Computed values

FeRh2Zn (#123) by DFT-r2SCAN => log moment slope with log volume 0.33, hydrostatic bulk modulus 207 GPa
BiO2Rb (#57) by r²SCAN+rVV10 => calculated band gap 2.94 eV
Ta2Nb5Ir (I4/mmm) by DFT-r2SCAN => states at the Fermi level per eV per atom of its element (Ta 5d) 0.56, states at the Fermi level per eV per atom of its element (Nb 4d) 0.57, states at the Fermi level per eV per atom of its element (Ir 5d) 0.22
TcRh6Sn (P4/mmm) by DFT-r2SCAN => absorption of a small sphere in water (400 to 700 nm) 7.4 μm²/μm³, absorption of a small sphere in water (700 to 1350 nm) 2.0 μm²/μm³
IMgSbSe2 (#12) by DFT-HSE06 => volume 28.1 Å³/atom
NbPt4Be3 (P4/mmm) by DFT-r2SCAN => colour CIELAB (L*) 79, colour CIELAB (a*) 1, colour CIELAB (b*) 4, colour CIELAB (C*) 4
ISb5Sr8 (#82) by r²SCAN+rVV10 shifted to the HSE06 gap => refractive index at long wavelengths 2.89, electronic permittivity 8.33, refractive index at 589 nm 3.95, birefringence at long wavelengths 0.035, birefringence at 589 nm 0.091, onset of direct absorption at 1 per μm 1.94 eV
Cl2Cs2F4Pt (#139) by PET-MAD-S 1.6+D3(BJ) (machine-learned potential) => formation energy -2.14 eV/atom
BaGe2NiRh (#119) by DFT-r2SCAN => volume 20.9 Å³/atom
K3PaS6Sn2 (#12), Pa-site W (WPa), under the most favorable growth conditions for the defect by r²SCAN+rVV10 with HSE06 band edges => formation energy with Fermi level at valence band top (charge +1) 1.13 eV, formation energy with Fermi level at valence band top (charge 0) 1.97 eV, formation energy with Fermi level at valence band top (charge -1) 3.05 eV, formation energy with Fermi level at valence band top (charge -2) 4.38 eV
alpha-aluminium trifluoride, F vacancy (VF) by r²SCAN with HSE06 band edges => zero phonon line (hole capture at charge 0) 7.35 eV, relaxation energy (hole capture at charge 0) 2.74 eV, mean phonon energy (hole capture at charge 0) 60 meV, lower bound on the Huang Rhys factor (hole capture at charge 0) 45.4, classical barrier to nonradiative capture (hole capture at charge 0) 1.94 eV, emission peak if radiative (hole capture at charge 0) 4.61 eV
stibiopalladinite (Pd5Sb2) by DFT-r2SCAN => volume 17.0 Å³/atom [measured: volume = 16.54 Å³/atom (diffraction)]
AgInMg2S4 (#121), Mg-site Co (CoMg), under the most favorable growth conditions for the defect by r²SCAN with HSE06 band edges => formation energy with Fermi level at valence band top (charge +2) -0.15 eV, formation energy with Fermi level at valence band top (charge +1) -0.20 eV, formation energy with Fermi level at valence band top (charge 0) 0.17 eV, formation energy with Fermi level at valence band top (charge -1) 2.99 eV
Ag4STe2 (#12) by DFT-r2SCAN => electrons per atom (filled shells, Ag 4d) 9.8, band centre from the Fermi level (filled shells, Ag 4d) -4.44 eV, electrons per atom (filled shells, Te 5s) 1.9, band centre from the Fermi level (filled shells, Te 5s) -11.83 eV, electrons per atom (filled shells, Te 5p) 4.4, band centre from the Fermi level (filled shells, Te 5p) -3.39 eV
Sr7Au5 (C2/m), (101) surface by DFT-r2SCAN => work function 2.72 eV
GeMg3S8Zn3 (#12) by DFT-PBEsol => lowest optical phonon at the zone centre (negative if imaginary) -112.3 cm⁻¹
KOsH2Cl8 (P-1) by r²SCAN+rVV10 => distance to the next valence band of its spin 0.06 eV
Ba2BiLaO6 (#148) by r²SCAN shifted to the HSE06 gap => onset of direct absorption at 1 per μm 4.01 eV, calculated onset above band gap 0.36 eV, onset of direct absorption at 10 per μm 4.32 eV, direct absorption at 589 nm 0.00 per μm, efficiency of an ideal solar cell 0.5 μm thick by direct absorption 0.1 %
Ba2O6RhTe (#166) by DFT-r2SCAN (remark: without LO-TO splitting) => highest zone-center phonon 663 cm-1
Ba4STe3 (#13) by r²SCAN+rVV10 => bulk modulus 35 GPa
Hf5IrRu4 (#123) by DFT-r2SCAN => unscreened plasma energy of free electrons 4.03 eV, least unscreened plasma energy over polarisations 3.45 eV, lowest plasmon 15.63 eV, sunlight absorbed by an opaque piece 47 %, daylight through a 10 nm film 26 %, width of hyperbolic range 0.00 eV
Mg3Po4Zn (#215) by DFT-HSE06 => calculated band gap 1.46 eV
In3Mg2Zr3 (#21) by DFT-PBEsol => volume 21.8 Å³/atom
GeN2Na2 (#139) by DFT-r2SCAN (remark: doubtful) => hole mass (harmonic mean over directions) 1.813 m_e
BrCs3I (#11) by r²SCAN+rVV10 => electrons per atom (filled shells, Cs 5p) 6.0, band centre from the Fermi level (filled shells, Cs 5p) -11.08 eV, electrons per atom (filled shells, I 5p) 5.8, band centre from the Fermi level (filled shells, I 5p) -4.43 eV, electrons per atom (filled shells, Br 4p) 5.8, band centre from the Fermi level (filled shells, Br 4p) -4.96 eV
Na3MoO3F3 (R3) by DFT-r2SCAN => calculated band gap 4.43 eV
Ge3NiY (#65) by DFT-r2SCAN => root mean square Fermi speed 0.70 ×10⁶ m/s, coupling weighted logarithmic mean phonon energy 13 meV, coupling weighted root mean square phonon energy 16 meV, lambda times mean square phonon energy 110 meV², phonon energy below which half of lambda lies 12 meV, highest phonon energy 39 meV
Cs3NpS8Sc3 (#166) by DFT-HSE06 => calculated least direct gap 2.86 eV
nickel diphosphide (NiP2) (#58) by DFT-r2SCAN => mean Bader basin volume (Ni) 10.4 Å³, mean Bader basin volume (P) 15.4 Å³
BaFe4GdO7 (#82) by MACE-MPA-0 (machine-learned potential) => volume 14.7 Å³/atom
Ce5CmN6 (#12) by DFT-r2SCAN => nearest neighbours (Ce–N) 2.53 Å, nearest neighbours (Cm–N) 2.54 Å
chromous orthosilicate (Cr2SiO4) (#70), (001) surface plane, terminated by 2 O, with Cr2Si beneath by r²SCAN+U => empty surface states below conduction bottom 0.41 eV, tensile surface stress averaged over directions 1.8 N/m